Calculated properties

Task: estimate the r2SCAN meta-GGA result for La5Y [P63/mmc].
Answer: volume 36.2 Å³/atom

Q: What does HSE06 hybrid DFT give for Zr3TiS8 [Amm2] (at 4.5 GPa)?
A: The calculated smallest direct gap is 1.367 eV.

Q: What does r²SCAN+rVV10 give for Cs2(HF2)Br [C2/m]?
A: The volume is 24.0 Å³/atom.

Task: estimate the DFT (PBEsol) result for NaTl-type LiZn.
Answer: formation energy -0.20 eV/atom

Q: What does r2SCAN meta-GGA give for Sc2Ni2Sb [P4/mbm]?
A: The shear modulus is 37 GPa and the Young's modulus is 101 GPa.

Q: What does GW (G0W0 from PBE) give for CsCaH3 (cesium calcium hydride) [Pm-3m]?
A: The calculated smallest direct gap is 5.542 eV.

Task: estimate the r2SCAN meta-GGA result for LiPN2 [I-42d] (under an applied pressure of 15 GPa).
Answer: mean electron effective mass 0.42 m_e

Task: estimate the vdW-DF-C09 result for a sheet of ScCl3 [R-3] (1 layer) (remark: doubtful).
Answer: hole mass (harmonic mean over directions) 1.371 m_e

Task: estimate the rev-vdW-DF2 result for LiBrO3·H2O [P1].
Answer: density 2.78 g/cm³

Measurements on BiTeBr (P3m1) find a band gap of 0.6 eV (polar trigonal layered, optical spectroscopy).
Task: estimate the HSE06 hybrid DFT result for BiTeBr (bismuth telluride bromide) [P3m1].
Answer: calculated band gap 1.62 eV

Q: What does HSE06 hybrid DFT give for LiClO3 (lithium chlorate) [C2/m]?
A: The calculated least direct gap is 7.51 eV.

Q: What does DFT (PBEsol) give for Ti2RuMo [P4/mmm]?
A: The formation energy is -0.42 eV/atom.